Calculated properties

AlCuIrNi (F4̄3m, no. 216) by GGA-PBEsol -> frequency of the lowest Γ-point optical mode (negative values denote imaginary frequencies) 169.6 cm-1
K₂O₃Si (P2₁/c, no. 14) by r²SCAN -> electron effective mass along b 0.50 mₑ, effective mass of electrons at an angle of 25° to [101] 0.51 mₑ, effective mass of electrons at an angle of 23° to [101̄] 0.54 mₑ
LiSc(TeO3)2 (R3) by r2SCAN+D4 -> shear modulus μ 22 GPa, Young's modulus 54 GPa
Ca₂O₆PuTl₂ (C2/m, no. 12) by r²SCAN -> formation energy relative to the convex hull 77 meV per atom, E_coh per atom 4.98 eV/atom, ρ 7.01 g/cc, ΔE_f with SOC -2.391 eV/atom
Al5GaPBi2Sb3 (Cm) by LDA (remark: doubtful: the gap is so narrow that the bands may be crossed or inverted) -> calculated band gap 0.10 eV
Hf6Co16Si7 (Fm-3m) by r²SCAN -> bulk modulus K 207 GPa
O₉Sc₂Sr₃Te (P3̄m1, no. 164) by r²SCAN -> electron DOS mass m_de 1.1 mₑ, conduction band effective density of states N_c at 300 K 3.1e+19 per cm³, splitting between the lowest and second-lowest conduction bands 0.71 eV, hole effective mass 1.6 mₑ, m_h* (DOS) 1.9 mₑ, hole effective density of states (Nv) at 300 K 6.6e+19 per cm³
Cu5Zn7In (Imm2) by r²SCAN -> calculated band gap 0.00 eV
C₁₃H₁₄ClN₅ (P1̄, no. 2) by r2SCAN+rVV10 -> 44 component of the elastic stiffness tensor in Voigt notation 10.2 GPa, 55 component of the elastic stiffness tensor in Voigt notation 6.6 GPa, 66 component of the elastic stiffness tensor in Voigt notation 4.1 GPa, 14 component of the elastic stiffness tensor in Voigt notation -0.8 GPa, 15 component of the elastic stiffness tensor in Voigt notation -4.6 GPa, 16 component of the elastic stiffness tensor in Voigt notation 0.9 GPa
Ni₃Se₈V₂ (Pbam, no. 55) by r2SCAN + spin-orbit coupling -> valence-band spin splitting Δ_v 0.00 meV, linear spin-splitting coefficient for holes 0.00 eV Å, conduction band spin-splitting energy 0.00 meV, conduction band spin splitting parameter α_c 0.00 eV Å
Ga₂MgSe₄ (P4̄2m, no. 111) by MS-B86bl -> calculated direct band gap 1.565 eV; vs measured: Ga2MgSe4 (defect chalcopyrite-like, tetragonal, I-4): band gap 2.96 eV (powder, 300 K, UV-Vis-NIR diffuse reflectance)
Dy3Ir3Ga8 (Immm) by r²SCAN -> DOS at E_F 0.43 per eV per atom
NiAsO3 (P-31m), temperature: 300 by Boltzmann equation in r2SCAN+U -> mode-averaged phonon linewidth normalized by frequency at 300 K in r2SCAN with a Hubbard U correction 1.4 %, relative contribution of phonon coherences to the lattice thermal conductivity at 300 K (BTE, r2SCAN+U) 1.00 %
Ca₂Cu₆P₅ (I4/mmm, no. 139) by r²SCAN -> zz component of the Ca electric-field-gradient tensor in its principal axis system -0.16 ×10²¹ V/m², Ca quadrupolar asymmetry parameter η_Q 0.00, magnitude of C_Q(Ca) 0.157 MHz, highest nuclear quadrupole resonance frequency of calcium 0.034 MHz
Al₄Ge₂LaPt (R3̄m, no. 166) by r²SCAN -> shear modulus μ 55.1 GPa, Young's modulus 138 GPa, lateral contraction ratio ν 0.25, ρ 5.95 g/cc, bulk modulus 92.4 GPa, universal anisotropy 0.32
tetragonal Zr₃GeO₈ (001)/t-HfO₂ (001) stack by r2SCAN+rVV10 -> work of interfacial separation 3.36 J/m², closest atomic contact across the interface 2.13 Å, interface dipole -0.430 eV
glassy Te₀.₅₂As₀.₄₈ by r2SCAN+rVV10 (remark: a learned potential made the glass) -> mass density 5.341 g/cc, Young's modulus 20.1 GPa, mean coordination number 2.54, mean bond length 2.633 Å, formation energy 0.120 eV/atom
O₄PY (P2₁/c, no. 14), (001) face, O termination above 2 O, from the bulk band edges by r²SCAN -> E_vac − E_CBM 1.81 eV
Cd₂P₃Ra₂ (C2/m, no. 12) by r2SCAN+rVV10 -> formation energy relative to the convex hull 3 meV per atom, E_coh per atom 3.19 eV/atom, ρ 6.48 g/cc, ΔE_f with SOC -0.812 eV/atom
MoO₄Sn (I4₁md, no. 109), T = 600 K by r²SCAN -> cubic-to-harmonic force ratio in percent at classical thermal displacements 20, percent of heat-carrying phonon scattering due to four-phonon processes 5, tunnelling contribution as a percentage of thermal conductivity 5
Co2ZrGe2 (I4/mmm), -1.6% biaxial strain in the (110) plane by r2SCAN-L -> D(E) averaged from about 0.2 eV below to about 0.2 eV above E_F 0.631 states/eV per atom
PbFCl-type ClFSr, fluorine on the chlorine site, in the growth regime where the defect forms most readily by r2SCAN with HSE06 band edges -> E_form (E_F at midgap) 0.67 eV
Ir₂La₄Ni (C2/m, no. 12) by r²SCAN -> 44 component of the elastic stiffness tensor in Voigt notation 19.3 GPa, 55 component of the elastic stiffness tensor in Voigt notation 13.1 GPa, 66 component of the elastic stiffness tensor in Voigt notation 15.1 GPa, 15 component of the elastic stiffness tensor in Voigt notation -9.9 GPa, 25 component of the elastic stiffness tensor in Voigt notation -0.1 GPa, 35 component of the elastic stiffness tensor in Voigt notation -2.8 GPa
Au₂ScZn₂ (I4/mmm, no. 139) by r²SCAN -> CIELAB lightness L* 80, redness (a*) 6, b* 1, C*_ab 6